Calculated properties

AgBi4Te7 [P-3m1, #164] was studied in r²SCAN+rVV10, where its density equals 7.73 g/cm³.
KCuO [Cmcm, #63] (temperature: 600, bands: hse06, doping: 21) was studied in Boltzmann transport at a constant relaxation time (r²SCAN's bands fitted to HSE06's, with spin-orbit coupling), where its Seebeck coefficient with 10²¹ holes per cm³ at 600 K from the bands alone equals 145 μV/K, its conductivity mass with 10²¹ holes per cm³ at 600 K equals 0.99 mₑ, its complexity factor with 10²¹ holes per cm³ at 600 K equals 5.0, its peak power factor with holes at 600 K for 10 fs equals 64.1 μW/(cm K²), its peak power factor with holes at 600 K for 10 fs along the best axis equals 192.3 μW/(cm K²) and its ratio of the best axis's peak power factor with holes at 600 K to the worst axis's at that doping equals 1000.
ZnHgAs2P2 [C2, #5] (C2 configuration, 83% heteroatomic pairs) was studied in PET-MAD-S 1.6 (machine-learned potential), where its formation energy equals -0.02 eV/atom.
Interstitial Cs in CsCdBr3 [P63/mmc] (in the growth that favours it most) was studied in r²SCAN+rVV10 with HSE06 band edges (remark: further charges may be stable), where its formation energy with Fermi level in mid gap equals 1.76 eV.
Within r²SCAN+rVV10, In4GeSb2Po [I-42m] is found to have a field gradient Vzz (In) of 14.7 ×10²¹ V/m², a field gradient's asymmetry (In) of 0.75, a quadrupole coupling size (In) of 275 MHz, a highest NQR line (In) of 43.6 MHz, a field gradient Vzz (Ge) of -0.85 ×10²¹ V/m² and a field gradient's asymmetry (Ge) of 0.00.
Within r²SCAN+rVV10, MnH2S2 [C2/m, #12] is found to have a largest spin moment within a sphere of 2.92 μB.
Within r²SCAN, Ca2AlRhO5 [Cmc21, #36] is found to have an electrons per atom (filled shells, Al 3p) of 0.7, a band centre from the valence band top (filled shells, Al 3p) of -5.10 eV, an electrons per atom (filled shells, Rh 4d) of 7.4, a band centre from the valence band top (filled shells, Rh 4d) of -2.36 eV, an electrons per atom (filled shells, O 2p) of 5.2 and a band centre from the valence band top (filled shells, O 2p) of -3.69 eV.
Within r²SCAN+rVV10, BaPd2Sb2 [I4/mmm] is found to have a mean Bader charge (Ba) of 1.30 e, a mean Bader charge (Pd) of -0.57 e and a mean Bader charge (Sb) of -0.08 e.
CrB-type NiB (T = 600 K) was studied in r²SCAN, where its median free path (heat carriers) equals 16 nm, its median speed (heat carriers) equals 3.5 km/s and its median lifetime (heat carriers) equals 4.3 ps.
In experiments on NiMoO4 (C2/m), the ordered moment is 1.62 μB (for Ni, 1.5 K, neutron powder diffraction). wolframite-type NiMoO4 was studied in r²SCAN+U, where its largest spin moment within a sphere equals 1.69 μB.
Within LDA, CsRb4I2Cl3 [Immm, #71] is found to have a formation energy of -2.00 eV/atom.
K3NbO2S2 [Fmm2, #42] was studied in r²SCAN+rVV10, where its mean electron effective mass equals 1.60 m_e.
Within r²SCAN+rVV10, CsScWO3F4 [P1, #1] is found to have a shear modulus of 24 GPa and a Young's modulus of 59 GPa.
ZrCoCuSi2 [I-4m2, #119] was studied in r²SCAN, where its elastic constant (C11) equals 269 GPa, its elastic constant (C12) equals 102 GPa, its elastic constant (C13) equals 121 GPa, its elastic constant (C33) equals 303 GPa, its elastic constant (C44) equals 111 GPa and its elastic constant (C66) equals 123 GPa.
Within r²SCAN, Co3ZnIn2 [P4/mmm] is found to have a calculated band gap of 0.00 eV.
Within r²SCAN + SOC, CuVO3 [Cm] is found to have a valence spin splitting of 52 meV and a conduction spin splitting of 42 meV.
V12MnSi3 [Pmmm, #47] was studied in r²SCAN, where its shear modulus equals 99.7 GPa, its Young's modulus equals 253 GPa, its Poisson ratio equals 0.27, its density equals 6.10 g/cm³, its hydrostatic bulk modulus equals 185 GPa and its universal anisotropy index equals 0.03.
Within r²SCAN, LaCuPO [P4/nmm, #129] (remark: metallic, and in good metals electrons carry most of the heat) is found to have a bulk over shear modulus of 1.87, a longitudinal sound speed of 5.09 km/s, a transverse sound speed of 2.84 km/s, a mean sound speed of 3.17 km/s, a Debye temperature of 366 K and a minimum lattice thermal conductivity of 0.90 W/(m K).
Y3Zr2Zn3 [Immm, #71] was studied in r²SCAN, where its nearest neighbours (Zr–Zn) equals 2.91 Å and its nearest neighbours (Y–Zn) equals 3.04 Å.
Within r²SCAN+U, the NiV2O6 (20-3) surface [C2/m, #12] is found to have a surface energy of 0.65 J/m2.
Ca3SiO(100) (Pnma) on top of TlSbTe2(10-14) (R-3m) was studied in r²SCAN+rVV10, where its work of separation equals 1.04 J/m², its shortest distance across equals 2.56 Å and its interface dipole equals -1.84 eV.
EuCo2As2 [I4/mmm, #139] was studied in r²SCAN, where its field gradient Vzz (Eu) equals -4.26 ×10²¹ V/m², its field gradient's asymmetry (Eu) equals 0.00, its quadrupole coupling size (Eu) equals 93.1 MHz, its highest NQR line (Eu) equals 27.9 MHz, its field gradient Vzz (Co) equals -2.59 ×10²¹ V/m² and its field gradient's asymmetry (Co) equals 0.00.
HfZr3V8 [R3m] was studied in r²SCAN, where its net spin moment (with spin-orbit coupling) equals 3.38 μB per formula unit.
Mg2IrSn2 [C2/m] was studied in r²SCAN (remark: elastically unstable), where its elastic constant (C44) equals -2.1 GPa, its elastic constant (C55) equals 33.1 GPa, its elastic constant (C66) equals 28.9 GPa, its elastic constant (C15) equals -3.3 GPa, its elastic constant (C25) equals -2.1 GPa and its elastic constant (C35) equals -7.7 GPa.